DFT results

La<sub>4</sub>RuRh (space group C2/c, No. 15) by r²SCAN -> free-carrier plasma frequency 2.90 eV, square root of the mean-square Fermi velocity 3.41 ×10⁵ m/s, resistivity–mean free path product (ρλ) 21.4 ×10⁻¹⁶ Ω m², smallest principal plasma frequency 1.96 eV, maximum plasma frequency 3.36 eV, product of resistivity and electron mean free path along the most favourable axis 16.5 ×10⁻¹⁶ Ω m²
Ba<sub>2</sub>MgAs<sub>2</sub> (space group Cmc2<sub>1</sub>, No. 36), substitutional C on the As site, at (0, 0.17, 0.71) on Wyckoff site 4a, growth optimized to form this defect by r²SCAN+rVV10 with HSE06 band edges -> formation energy E<sub>f</sub> of the defect with charge +1 for a Fermi level at the top of the valence band 2.31 eV, formation energy E<sub>f</sub> of the defect with charge 0 for a Fermi level at the top of the valence band 2.36 eV, formation energy E<sub>f</sub> of the defect with charge -1 for a Fermi level at the top of the valence band 3.22 eV
BeS (space group Cc) by r²SCAN -> total magnetic moment per atom 0.00 μB/atom
Mg<sub>6</sub>IrAg<sub>2</sub> (space group P-3m1, No. 164), lattice parameters set to Mg<sub>6</sub>IrRh<sub>2</sub> values by AM05 -> DOS within ~0.2 eV of E<sub>F</sub> 0.346 states/eV per atom
chalcopyrite GaAlAs<sub>2</sub> (space group I-42d, No. 122), substitutional Mg on the Ga site, growth conditions giving the lowest defect formation energy by r²SCAN with HSE06 band edges -> formation energy E<sub>f</sub> of the defect with charge 0 for a Fermi level at the top of the valence band 1.18 eV, formation energy E<sub>f</sub> of the defect with charge -1 for a Fermi level at the top of the valence band 1.23 eV
rock-salt CaSe (space group Fm-3m, No. 225) by PBE0 -> high-frequency dielectric constant 4.92; vs expt.: electronic permittivity = 5.04 (rock-salt)
Sc<sub>4</sub>PAsBi<sub>2</sub> (space group P2/m, No. 10), under 1 GPa pressure by r²SCAN -> lowest q = 0 optical phonon frequency ν<sub>opt</sub> (minus sign if imaginary) 72.19 cm^-1
SrMoN<sub>3</sub> (space group P1, No. 1), substitutional Si on the N site, 1a position, fractional coordinates 0.65, 0.38, 0.68, equilibrated with the crystal's decomposition phases by r²SCAN with HSE06 band edges -> formation energy E<sub>f</sub> of the defect with charge +3 for a Fermi level at the top of the valence band 1.17 eV, formation energy E<sub>f</sub> of the defect with charge +2 for a Fermi level at the top of the valence band 1.94 eV
L12 TiCo<sub>3</sub> (space group Pm-3m, No. 221), (001) biaxial strain, ε = +1.5% by GGA-PBEsol -> lowest q = 0 optical phonon frequency ν<sub>opt</sub> (minus sign if imaginary) 182.2 cm^-1
In2Te2S (space group Imm2) by r²SCAN+rVV10 -> shear modulus G 14.1 GPa, Young's modulus E 35.5 GPa, Poisson coefficient 0.26, volumetric mass density 5.25 g cm⁻³, K 23.1 GPa, universal anisotropy index A^U 1.8
amorphous Si4O5N2, Mo on Si's site by HSE (remark: this method missed its lab check in oxides; a learned potential made the glass; HSE06 spreads holes too much in silica; only 3 of 6 sites gave a value; often inside a band) -> standard deviation over sites of the vertical charge transition level above the VBM, charge +1 to +2 0.31 eV
C2H8AgN2O4Re (space group P-1, #2) by HSE -> computed minimum direct band gap 3.88 eV, computed band gap including spin-orbit coupling 3.85 eV, computed E<sub>g</sub>^dir (with SOC) 3.85 eV
AcFeO<sub>6</sub>Cl (space group P312, No. 149) by r²SCAN -> volumetric mass density 5.902 g cm⁻³, average distance from each atom to its closest neighbor 1.943 Å, cell parameter a 5.016 Å, cell length c 5.350 Å, average Cl-site bond length (6 nearest neighbors) 1.917 Å
Fe2Pt9Ag (space group P4/mmm) by r²SCAN -> average partial charge on iron by Bader partitioning 1.06 e, average partial charge on platinum by Bader partitioning -0.27 e, average partial charge on silver by Bader partitioning 0.32 e
Sc2Ti2O7 (space group P-1) by r²SCANh -> high-frequency dielectric constant 4.95, lowest optical phonon frequency ω<sub>opt</sub>(Γ) 131 cm^-1, highest Γ-point phonon frequency including LO–TO splitting 829 cm^-1
TiTaW3 (space group Cm) by r²SCAN -> interband ε<sub>2</sub> at 0.5 eV 140, interband ε<sub>2</sub> at 0.75 eV 71, interband ε<sub>2</sub> at 1 eV 40, interband ε<sub>2</sub> at 1.25 eV 26, interband ε<sub>2</sub> at 1.5 eV 24, interband ε<sub>2</sub> at 2 eV 23
Zn<sub>3</sub>Ga<sub>4</sub> (space group R-3, No. 148) by r²SCAN -> volume-normalized absorption cross section of a small nanosphere in water (400–700 nm) 2.3 μm²/μm³, volume-normalized absorption cross section of a small nanosphere in water (700–1350 nm) 0.54 μm²/μm³
amorphous ZrO2, Yb on Zr's site, mean over sites by HSE (remark: this method missed its lab check; a learned potential made the glass) -> vertical level position in the gap measured from E<sub>V</sub>, charge change 0 to -1 2.50 eV, 0 → -1 charge transition level below the conduction band bottom, atoms fixed in the relaxed structure of charge state 0 2.69 eV, vertical level position in the gap measured from E<sub>V</sub>, charge change -2 to -1 3.73 eV, -2 → -1 charge transition level below the conduction band bottom, atoms fixed in the relaxed structure of charge state -2 1.48 eV
AsP<sub>2</sub>O<sub>7</sub> (space group P1, No. 1) by r²SCAN (remark: signs depend on the cell's orientation) -> Pockels tensor component r<sub>11</sub> (electronic part) 0.88 pm/V, Pockels tensor component r<sub>31</sub> (electronic part) 1.84 pm/V, Pockels tensor component r<sub>53</sub> (electronic part) 1.81 pm/V, Pockels tensor component r<sub>21</sub> (electronic part) 0.51 pm/V, Pockels tensor component r<sub>43</sub> (electronic part) 0.47 pm/V, Pockels tensor component r<sub>33</sub> (electronic part) -0.28 pm/V
Cd<sub>2</sub>AsSe<sub>4</sub>F (space group Pnnm, No. 58) by r²SCAN+rVV10 -> total magnetic moment per atom 0.00 μB/atom
Zn<sub>3</sub>In, (001) slab, ca. 8 Å thick by rMS-RPBEl -> DOS within ~0.2 eV of E<sub>F</sub> 0.313 states/eV per atom
Ta<sub>3</sub>SiN<sub>4</sub> (space group Pm-3m, No. 221) by Meep, on r²SCAN -> extinction ratio of the wire grid at 248 nm 17.3 dB, optical transmission through the wire-grid polarizer (WGP) at 248 nm 41 %
Ta<sub>3</sub>Ru<sub>2</sub> (space group P4/m, No. 83), spin-orbit: if heavy by the Boltzmann equation for a metal (r²SCAN, scaled by Ziman's formula, with PBEsol's spin-orbit correction) -> phonon-limited resistivity at 77 K from the Ziman formula (r2SCAN, including any spin-orbit correction) 20.96 μΩ-cm
HfZrO4 (space group Pc), La on Zr's site next to W on Hf's site, an ordered alloy by HSE (remark: shallow levels aren't counted) -> most positive stable charge state 2 e
iridium zinc boride (Ir2ZnB) (space group Cmcm) by r²SCAN -> L* (CIELAB colour) 75, colour parameter a* -4, b* (CIELAB color) 2, chroma (C*<sub>ab</sub>) 4
carbon occupying germanium or silicon sites at the interface of silicon grown on (001)-oriented Si<sub>0.75</sub>Ge<sub>0.25</sub>, 1.66×10¹⁴/cm² by HSE (remark: the alloy is an ordered stand-in) -> segregation energy E<sub>seg</sub> from the Si<sub>0.75</sub>Ge<sub>0.25</sub> interior -0.08 eV, interfacial segregation energy (Si bulk reference) -0.04 eV, energy to move the impurity from the Si<sub>0.75</sub>Ge<sub>0.25</sub> interior to the silicon interior -0.04 eV, change in band lineup (Si minus Si<sub>0.75</sub>Ge<sub>0.25</sub>) 0.00 eV
Cu3Pt (space group Pmm2) by MACE-MPA-0 (machine-learned potential) -> formation energy per atom -0.10 eV per atom; vs expt.: Cu3Pt (Pm-3m): formation enthalpy = -43.2 kJ/mol
GdCmV<sub>2</sub>O<sub>8</sub> (space group I-4m2, No. 119), recoil-free γ-ray resonance absorption by gadolinium-155 by r²SCAN -> gadolinium isomer shift δ<sub>IS</sub> (rel. to source in SmPd<sub>3</sub> matrix) 0.61 mm/s, Gd quadrupole coupling constant 2.01 mm/s, V<sub>zz</sub>(Gd) 4.57 ×10²¹ V/m², η<sub>Q</sub>(Gd) 0.00
MnTiF6 (space group Fm-3m), -0.5% biaxial strain in the (111) plane by GGA-PBEsol (remark: doubtful) -> direction-averaged hole mass m<sub>h</sub> (harmonic mean) 1.386 mₑ
Nb2NiRh3Al6 (space group I4mm) by PET-OMat-S (machine-learned potential) -> arithmetic mean of the Voigt and Reuss shear moduli 76.15 GPa, VRH-averaged elastic modulus E 197.8 GPa, maximum zone-centre vibrational frequency of the computational cell 363.2 cm^-1, ΔE<sub>mix</sub> vs. P4/mmm NbNi<sub>2</sub>Al<sub>3</sub> and P4/mmm NbRh<sub>2</sub>Al<sub>3</sub> 13.25 meV/atom, Poisson's ratio (Voigt–Reuss–Hill average) 0.298, isotropic aggregate V<sub>P</sub> 6.218 km s⁻¹
WGeSi (space group P-62m, No. 189) by GGA-PBEsol -> lowest q = 0 optical phonon frequency ν<sub>opt</sub> (minus sign if imaginary) 59.68 cm^-1
WMnP (space group Pnma, No. 62) by r²SCAN -> DOS at the Fermi level (SOC included) 0.44 per eV per atom, cohesive energy including spin-orbit coupling 5.03 eV per atom